Simulation summary

niobium, pressure: 12 GPa | PBE | electronic density of states near the Fermi level (within about 0.2 eV): 1.475 states/eV per atom | mean Fermi speed: 5.758 10⁵ m/s | isotropically averaged Drude plasma energy: 9.550 eV | orientationally averaged ρλ figure of merit: 3.796 10⁻¹⁶ Ω m²; vs experiment: Nb (Im-3m) at ambient pressure: plasma energy 7.91 eV (from infrared Drude fit, optical), product of resistivity and mean free path 3.72 10⁻¹⁶ Ω m² (the material constant of Mayadas et al.)
Cr3GaO (Pm-3m), at 15 GPa | vdW-DF-cx | electronic density of states near the Fermi level (within about 0.2 eV): 0.856 states/eV per atom
vanadium phosphide (P63/mmc, #194), lattice fixed to that of TiP | PBEsol | electronic density of states near the Fermi level (within about 0.2 eV): 1.128 states/eV per atom
CsCl-type TaMo, lattice fixed to that of WMo | LDA | electronic density of states near the Fermi level (within about 0.2 eV): 0.505 states/eV per atom | mean Fermi speed: 9.314 10⁵ m/s | isotropic shear modulus μ (Hill approximation): 114.7 GPa | isotropic Young's modulus in the Voigt–Reuss–Hill (VRH) scheme: 306.7 GPa | C11: 512.1 GPa | C12: 212.6 GPa
IrRhAl2 (P4/mmm, #123) | RPBE | electronic density of states near the Fermi level (within about 0.2 eV): 0.321 states/eV per atom | mean Fermi speed: 4.384 10⁵ m/s
Ag (Fm-3m) | WC (remark: doubtful) | electronic density of states near the Fermi level (within about 0.2 eV): 0.264 states/eV per atom
Mg3Au (0001) surface (P63/mmc, #194), 4.3 Å slab | AM05 (remark: doubtful) | electronic density of states near the Fermi level (within about 0.2 eV): 0.359 states/eV per atom
Ta2NbC3 (001) surface (Immm, #71), 18.9 Å slab | r2SCAN | electronic density of states near the Fermi level (within about 0.2 eV): 0.354 states/eV per atom
NbRh (P63/mmc, #194) | revPBE | electronic density of states near the Fermi level (within about 0.2 eV): 0.779 states/eV per atom | mean Fermi speed: 4.282 10⁵ m/s
NbTaW2 (Cmm2, #35) | rev-vdW-DF2 | electronic density of states near the Fermi level (within about 0.2 eV): 0.671 states/eV per atom | mean Fermi speed: 5.804 10⁵ m/s
NiCuAl (P3m1) | RPBE | electronic density of states near the Fermi level (within about 0.2 eV): 0.537 states/eV per atom | mean Fermi speed: 4.949 10⁵ m/s
LuNi2Ga2 (I4/mmm, #139), lattice fixed to that of LuNi2Si2 | LDA | electronic density of states near the Fermi level (within about 0.2 eV): 0.699 states/eV per atom
α′-Ag3In (Pm-3m, #221) | r2SCAN (remark: doubtful) | electronic density of states near the Fermi level (within about 0.2 eV): 0.290 states/eV per atom
B1 hafnium carbide | r2SCAN | electronic density of states near the Fermi level (within about 0.2 eV): 0.121 states/eV per atom
GaSbBP3 (P3m1) | LAK | electronic density of states near the Fermi level (within about 0.2 eV): 0.274 states/eV per atom
rock-salt yttrium monoselenide | PBEsol | electronic density of states near the Fermi level (within about 0.2 eV): 0.494 states/eV per atom | mean Fermi speed: 8.503 10⁵ m/s | isotropic shear modulus μ (Hill approximation): 34.54 GPa | isotropic Young's modulus in the Voigt–Reuss–Hill (VRH) scheme: 91.57 GPa | C11: 218.0 GPa | C12: 22.30 GPa
zirconium monosulfide (P4/nmm, #129) | r2SCAN | electronic density of states near the Fermi level (within about 0.2 eV): 0.656 states/eV per atom | isotropically averaged Drude plasma energy: 5.776 eV | ħω_p,ab: 6.812 eV | intraband plasma energy for polarisation parallel to the c axis: 2.696 eV | orientationally averaged ρλ figure of merit: 9.522 10⁻¹⁶ Ω m² | product of resistivity and electron mean free path in the ab plane: 7.231 10⁻¹⁶ Ω m²
tantalum diselenide, two-dimensional (2D) nanosheet, 180°-twisted bilayer, Se-on-Se stacking | PBE+D3(BJ) | electronic density of states near the Fermi level (within about 0.2 eV): 0.802 states/eV per atom | interlayer binding energy Eb of the two sheets: 0.381 J/m²
TaWSi4 (P4/mmm, #123) | r2SCAN | electronic density of states near the Fermi level (within about 0.2 eV): 0.195 states/eV per atom | isotropically averaged Drude plasma energy: 3.929 eV | ħω_p,ab: 4.532 eV | intraband plasma energy for polarisation parallel to the c axis: 2.288 eV | orientationally averaged ρλ figure of merit: 23.04 10⁻¹⁶ Ω m² | product of resistivity and electron mean free path in the ab plane: 17.47 10⁻¹⁶ Ω m²
RuCuAl2 (P4/mmm, #123) | r2SCAN+SOC | electronic density of states near the Fermi level (within about 0.2 eV): 0.280 states/eV per atom | mean Fermi speed: 6.984 10⁵ m/s
RhCuAl2 (P4/mmm, #123) | PBE | electronic density of states near the Fermi level (within about 0.2 eV): 0.309 states/eV per atom | mean Fermi speed: 7.157 10⁵ m/s
B2 IrAl (Pm-3m, #221) | r2SCAN (remark: doubtful) | electronic density of states near the Fermi level (within about 0.2 eV): 0.239 states/eV per atom | mean Fermi speed: 5.007 10⁵ m/s
cobalt ditelluride, two-dimensional (2D) nanosheet, parallel bilayer, Te-on-Co stacking | rev-vdW-DF2 | electronic density of states near the Fermi level (within about 0.2 eV): 0.570 states/eV per atom
diyttrium carbide (R-3m, #166), +4.5% (0001) biaxial strain | r2SCAN | electronic density of states near the Fermi level (within about 0.2 eV): 0.800 states/eV per atom | mean Fermi speed: 1.787 10⁵ m/s | strain-induced change in total energy: 51.70 meV per atom | mean in-plane stress (negative in compression): 7.472 GPa
Cu (Fm-3m), at 8 GPa | PBE | electronic density of states near the Fermi level (within about 0.2 eV): 0.294 states/eV per atom | mean Fermi speed: 11.05 10⁵ m/s | isotropically averaged Drude plasma energy: 9.135 eV | orientationally averaged ρλ figure of merit: 6.551 10⁻¹⁶ Ω m²; vs experiment: Cu (Fm-3m) at ambient pressure: plasma energy 8.9 eV
CrB-type nickel monoboride | PBEsol | electronic density of states near the Fermi level (within about 0.2 eV): 0.285 states/eV per atom | mean Fermi speed: 4.538 10⁵ m/s | isotropically averaged Drude plasma energy: 4.916 eV | orientationally averaged ρλ figure of merit: 11.02 10⁻¹⁶ Ω m²
hexagonal tungsten carbide, +3% (0001) biaxial strain | PBE | electronic density of states near the Fermi level (within about 0.2 eV): 0.172 states/eV per atom | mean Fermi speed: 4.856 10⁵ m/s | isotropically averaged Drude plasma energy: 3.196 eV | ħω_p,ab: 3.451 eV | intraband plasma energy for polarisation parallel to the c axis: 2.614 eV | orientationally averaged ρλ figure of merit: 24.77 10⁻¹⁶ Ω m²
Lu3PbC (Pm-3m) | LDA | electronic density of states near the Fermi level (within about 0.2 eV): 0.393 states/eV per atom
antiperovskite MgCNi3, pressure: 6 GPa | r2SCAN | electronic density of states near the Fermi level (within about 0.2 eV): 0.826 states/eV per atom | isotropically averaged Drude plasma energy: 3.534 eV | orientationally averaged ρλ figure of merit: 10.82 10⁻¹⁶ Ω m²; vs experiment: MgCNi3 (Pm-3m) at ambient pressure: plasma energy 2.11 eV (polycrystal, 300 K, Drude-Lorentz fit to infrared conductivity)
B2 AlRh, lattice fixed to that of MnRh | PBEsol | electronic density of states near the Fermi level (within about 0.2 eV): 0.279 states/eV per atom
B2 RhY (Pm-3m) | r2SCAN (remark: doubtful) | electronic density of states near the Fermi level (within about 0.2 eV): 0.356 states/eV per atom | mean Fermi speed: 4.173 10⁵ m/s
V3HfCN3 (P4mm, #99), lattice fixed to that of Ti3HfCN3 | PBEsol | electronic density of states near the Fermi level (within about 0.2 eV): 0.846 states/eV per atom | spin polarisation near the Fermi level: 12.09 % | largest local magnetic moment (spin contribution): 0.439 μ_B